Calculated properties

| Crystal | Symmetry | System | Functional | Constant-volume heat capacity CV at 298 K (MLIP, harmonic approximation) [J/(mol K)] | lab value |
|---|---|---|---|---|---|
| HfRu2Se6 | Pm, #6 | - | PET-MAD, harmonic, at constant volume, on a structure that the potential relaxed and DFT didn't | 210.6 | - |
| Bi7FeSb24Se48 | Cm, #8 | element: Fe | a learned potential, harmonic, at constant volume, without any electrons' part, on a structure that the potential relaxed and DFT didn't | 1936 | - |
| B1 HfN | - | - | a learned potential, harmonic, at constant volume, on a structure that the potential relaxed and DFT didn't | 39.2 | heat capacity 40.4 J/(mol K) |
| ScTa3N6 | Ia-3 | - | PET-MAD, harmonic, at constant volume, on a structure that the potential relaxed and DFT didn't | 182 | - |
| WNi3P4 | P-6m2 | - | PET-MAD, harmonic, at constant volume, on a structure that the potential relaxed and DFT didn't | 176.0 | - |
| WCu | P-1 | - | PET-MAD, harmonic, at constant volume, on a structure that the potential relaxed and DFT didn't | 47.4 | - |
| Sr5As2S2 | Cmcm | - | PET-MAD, harmonic, at constant volume, on a structure that the potential relaxed and DFT didn't | 216.0 | - |
| SrZn2O3 | Cmc21 | - | a learned potential, harmonic, at constant volume, without any electrons' part, on a structure that the potential relaxed and DFT didn't | 122.4 | - |
| Nb2OTe2 | P21/m, #11 | - | PET-MAD, harmonic, at constant volume, on a structure that the potential relaxed and DFT didn't | 112.5 | - |
| Sc2GeS5 | C2/m | - | a learned potential, harmonic, at constant volume, on a structure that the potential relaxed and DFT didn't | 176.0 | - |
| 3R-CaGe2 | R-3m | - | a learned potential, harmonic, at constant volume, without any electrons' part, on a structure that the potential relaxed and DFT didn't | 70.5 | - |
| CuAuGe | I-4m2, #119 | - | PET-MAD, harmonic, at constant volume, on a structure that the potential relaxed and DFT didn't | 71.7 | - |
| Nb5N4 | Pm, #6 | - | PET-MAD, harmonic, at constant volume, on a structure that the potential relaxed and DFT didn't | 171.0 | - |
| Ba2LaAu2Zn | P4/mmm, #123 | - | a learned potential, harmonic, at constant volume, without any electrons' part, on a structure that the potential relaxed and DFT didn't | 148.2 | - |
| Ga6Se | Pmna | - | PET-MAD, harmonic, at constant volume, on a structure that the potential relaxed and DFT didn't | 165.9 | - |
| CdSnAsP | I212121, #24 | element: Sn | a learned potential, harmonic, at constant volume, on a structure that the potential relaxed and DFT didn't | 92.4 | - |
| PdHf2O5 | C2, #5 | - | PET-MAD, harmonic, at constant volume, on a structure that the potential relaxed and DFT didn't | 152.8 | - |
| ScNi4Si3 | Amm2, #38 | - | PET-MAD, harmonic, at constant volume, on a structure that the potential relaxed and DFT didn't | 175.2 | - |
| Y2PtO5 | C2/m, #12 | - | PET-MAD, harmonic, at constant volume, on a structure that the potential relaxed and DFT didn't | 155.2 | - |
| InAl2TiO6 | R32, #155 | - | PET-MAD, harmonic, at constant volume, on a structure that the potential relaxed and DFT didn't | 177 | - |
| hexagonal Gd2O3 | P-3m1, #164 | - | a learned potential, harmonic, at constant volume, on a structure that the potential relaxed and DFT didn't | 103.5 | Gd2O3 (Ia-3): heat capacity 106.7 J/(mol K) (298.15 K, evaluated compilation) |
| Ca8Mn15SnSb16 | Cm, #8 | element: Sn | a learned potential, harmonic, at constant volume, without any electrons' part, on a structure that the potential relaxed and DFT didn't | 964 | - |
| La2Mg3N4 | P63/mmc, #194 | - | PET-MAD, harmonic, at constant volume, on a structure that the potential relaxed and DFT didn't | 186.3 | - |
| Y2ZnRuO6 | P21/m, #11 | - | PET-OMat, harmonic, at constant volume, on a structure that the potential relaxed and DFT didn't | 201 | - |